[HSE] Al2Ga5P4As3 (space group R3m) (remark: doubtful: it includes the strain energy of another functional's geometry): formation energy from the elements = -0.54 eV atom⁻¹
[r²SCAN] AuSnAs2 (space group C2/m): bulk modulus = 66 GPa
[r2SCAN+U+rVV10] Mn5SrCl12 (space group C2/m): EFG tensor eigenvalue Vzz for Sr = 2.71 ×10²¹ V/m², ηQ(Sr) = 0.01, absolute value of eQV_zz/h at the strontium nucleus = 20.0 MHz, highest ν_NQR(Sr) = 3.33 MHz
[r²SCAN] CrRh2 (space group P63/mmc): plasma frequency = 5.94 eV, rms Fermi velocity ⟨v_F²⟩^(1/2) = 5.04 ×10⁵ m/s, ρ0 × λ = 7.56 ×10⁻¹⁶ Ω m², minimum plasma energy ħω_p = 2.27 eV, ωp,max = 7.09 eV, product of bulk resistivity and mean free path (ρ0λ) along the optimal axis = 5.49 ×10⁻¹⁶ Ω m²
[r²SCAN] Ca3Co4Ge4 (space group I-43m): volumetric mass density = 5.58 g cm⁻³, energy above the lowest-energy combination of other phases = 19 meV atom⁻¹, E_coh = 4.13 eV atom⁻¹, N(EF) = 0.52 per eV per atom
[r²SCAN] strontium hydroxide chloride (Sr(OH)Cl) (space group P63mc): bulk modulus = 40 GPa
[r²SCAN] Ca2MnN3 (space group C2/c), at 600 K: single-grain lattice thermal conductivity κl (a axis, 100 nm grain) = 1.4 W/mK, b-axis κph within one 100 nm crystallite = 1.4 W/mK, lattice thermal conductivity κL of an individual 100 nm crystallite along the c axis = 1.5 W/mK
[r2SCAN+rVV10 shifted to the HSE06 gap] ZrS2I2 (space group P-1): calculated onset–gap separation (E_onset − E_gap) = 0.07 eV, optical absorption edge at 10 μm⁻¹ (direct transitions only) = 2.57 eV, linear absorption coefficient (direct transitions, 589 nm) = 0.87 per μm, ideal solar conversion efficiency of a 0.5 micron thick PV cell without phonon-assisted absorption = 18.7 %
[r2SCAN with HSE06 band edges] ordered Mg0.8Cd0.2S (space group I-4m2), F replacing S (FS), 4f site at (0, 0.5, 0.05): full width at half maximum of the emission band at 300 K for hole capture at charge -1 = 0.52 eV
[HSE] rock-salt PbSe (space group Fm-3m): average volume per atom = 29.4 Å³/atom; vs experiment: volume 28.45 Å³/atom (120 K, diffraction)
[r2SCAN+rVV10] CrLiBr4 (space group P2/c) (remark: the magnetic order is undecided): largest atomic magnetic moment = 2.83 μB, volume magnetization μ0M = 0.23 T, energy of the lowest non-ferromagnetic order relative to the ferromagnetic state = 0.0 meV per magnetic atom
[r2SCAN on a learned potential's paths] ordered ZnSe0.25S0.75 (space group P-43m), migration of the Zn interstitial, ion charge: 2, path: the easiest: Em = 0.52 eV
[HSE] Cd3Mg2TeS4 (space group I-4m2): calculated band gap Eg = 1.77 eV
[r²SCAN] NbRu6Al5 (space group Immm): wavelength at the reflectance minimum = 630 nm, minimum reflectance of the dip = 36 %
[r2SCAN + SOC] Ga2InKI4 (space group P2/m): Eg (r2SCAN+SOC) = 1.55 eV
[HSE] ScHoK2Te4 (space group P2/m) (remark: 4f levels left out): calculated smallest direct band-gap energy Eg,dir = 1.70 eV, calculated band gap including spin-orbit coupling = 1.41 eV, calculated min. direct gap (incl. SOC) = 1.41 eV
[r²SCAN] (001) VRb2Se5 surface (space group C2), 4.9 Å thick layer (remark: not the ground state): mean nearest-neighbour distance = 2.552 Å, film thickness (nucleus to nucleus) = 2.715 Å, shortest interatomic contact = 2.218 Å
[HSE] aluminum arsenite (AlAsO3) (space group R-3): calculated smallest direct band-gap energy Eg,dir = 6.14 eV, calculated band gap including spin-orbit coupling = 5.54 eV, volumetric mass density = 3.43 g cm⁻³, energy above the lowest-energy combination of other phases = -6 meV atom⁻¹
[r2SCAN + SOC] ZrPbO4 (space group I41md), conduction electrons: peak relaxation-time-normalized power factor at 300 K = 2.2 ×10¹⁰ W/(m K² s), peak relaxation-time-normalized power factor at 600 K = 6.1 ×10¹⁰ W/(m K² s), peak relaxation-time-normalized power factor at 900 K = 11 ×10¹⁰ W/(m K² s)
[rVV10] carbon disulphide (CS2) (space group Cmce), external pressure of 2 GPa: lowest ω_opt(Γ) (< 0 if imaginary) = 56.54 cm-1
[HSE] Ga2Ti7O6 (space group C2/m): calculated band gap Eg = 0.00 eV
[r²SCAN] AuMnZr6 (space group I4/mmm): average volume per atom = 21.2 Å³/atom
[PET-MAD-S 1.6 (machine-learned potential)] ZrAl7 (space group Fm-3m): formation energy from the elements = -0.22 eV atom⁻¹
[r2SCAN shifted to the HSE06 gap + SOC] PtCs2Po2 (space group Immm): calculated onset–gap separation (E_onset − E_gap) = 0.68 eV, optical absorption edge at 10 μm⁻¹ (direct transitions only) = 1.92 eV, ideal solar conversion efficiency of a 0.5 micron thick PV cell without phonon-assisted absorption = 14.6 %